First-principles data

1. GeSn (P63mc): PET-MAD-S 1.6 (machine-learned potential) (remark: without LO-TO splitting) top optical phonon 235 cm⁻¹
2. AlCuRb4Te4 (I222): r2SCAN+rVV10 density 4.17 g/cm³, energy above competing phases 15 meV/atom, cohesive energy 3.10 eV/atom
3. CrO6Rb3Sc2 (C2/m): PBEsol (remark: the magnetic order is undecided) largest atomic moment 2.40 μB, magnetisation 0.21 T, lead of parallel spins over the best other order 0.0 meV per magnetic atom
4. Cu3O8P2 (P-1): r2SCAN density 4.44 g/cm³, energy above competing phases -13 meV/atom, cohesive energy 4.84 eV/atom
5. IrSe2 (P42/mnm): SCAN volume 20 Å³ per atom [experiment: IrSe2 (Pnma): volume 19.35 Å³/atom (diffraction)]
6. Be4NaP3 (Cmcm): r2SCAN, of the electrons alone, at long wavelengths birefringence 0.045, refractive index 2.885
7. AgGaI4 (I-4): a learned potential, quasi-harmonic to first order, on a structure that the potential relaxed and DFT didn't mean linear thermal expansion at 300 K by a learned potential 31.3 10⁻⁶/K, mean Grüneisen parameter at 300 K by a learned potential 1.08, thermal pressure coefficient at 300 K by a learned potential 1.16 MPa/K, thermal expansion along a at 300 K by a learned potential 39.6 10⁻⁶/K, thermal expansion along b at 300 K by a learned potential 39.6 10⁻⁶/K, thermal expansion along c at 300 K by a learned potential 14.6 10⁻⁶/K
8. Ti5Mn4Bi4 (R3m): PBE largest spin moment on one atom 2.540 μB